osmium selenide OsSe₂ (Pa3̄, #205); SCAN; volume: 17.4 Å³ per atom; vs expt.: volume 17.52 Å³/atom (diffraction)